Computed values

hcp titanium was studied in EAM (force field), where its volume equals 17.9 Å³ per atom. Experimentally, it has a volume of 17.66 Å³/atom (diffraction).
Cu1 H3 Zr1 [Cmcm] was studied in r2SCAN meta-GGA, where its magnetic moment equals 0.00 μB per atom.